First-principles data

crystal, symmetry, system, functional, calculated band gap [eV], lab value
L12 Mn3Ge, Pm-3m, -2.4% uniaxial strain along [001], r2SCAN+SOC, 0.0, "unstrained Mn3Ge (phase not stated): band gap = 0 eV (a metal, no gap)"
HfPdF6, "R-3, No. 148", -, HSE06, 4.4, -
ZnAgLaAs2, "P3m1, No. 156", on the lattice of LaAgZnP2, HSE12s, 0.5, -
NbMn2MgO6, "P1, No. 1", -, HSE06, 2.8, -
Cu3OF5, "P-1, No. 2", -, r²SCAN, 0.3, -
CuCaF5, "P2_1/c, No. 14", -, r²SCAN, 1.5, -
CaSr4O5, "I4/m, No. 87", -, r²SCAN, 3.9, -
Ru2LaGeSi, "I4mm, No. 107", on the lattice of LaCo2GeSi, GGA-PBEsol, 0.0, -
AlCo2ScY, "Imm2, No. 44", -, r²SCAN, 0.0, -
SnAu2, "I4/mmm, No. 139", -, vdW-DF3-opt2, 0.0, -
CdZnCs4Sb2H2, "Pm, No. 6", "+1% uniaxial strain along [001], other dimensions held", GLLB-SC, 2.4, -
CaBi2Nb2O9, Cmc21, -, DD-r2SCANH with spin-orbit coupling, 4.5, "band gap = 3.46 eV (powder, UV-visible absorption edge)"
TiNi5Ge, P4/mmm, -, HSE06, 0.0, -
Mn5FeCo4, P4/mmm, -, rVV10, 0.0, -
NbLaB4, "P6/mmm, No. 191", -, HSE06, 0.0, -
Ta9Co2S6, "P-62m, No. 189", -, HSE06, 0.0, -
VAl3C2P2, "P-3m1, No. 164", on the lattice of Ti3VC2P2, HSEsol, 0.0, -
AgLaO3, "Pbcm, No. 57", -, HSE06, 2.7, -
Pt2MgLi2O6, "C2/m, No. 12", -, HSE06, 3.8, -
Zn6S2TeSe3, "P1, No. 1", +0.75% uniaxial strain along [001], HSE06, 2.4, -
AlAu3Pd4, "I4/mmm, No. 139", on the lattice of Pd4Zn3Al, PBEsol+DMFT, 0.0, -
PdCoLa2Ge4Si2, "P4mm, No. 99", 1 + 1 superlattice, HISS+SOC, 0.0, -
orthorhombic Mo2HfO8, -, -, HSE06, 4.8, -
LiSbS, "P4/nmm, No. 129", -, HSE06+D3, 0.0, -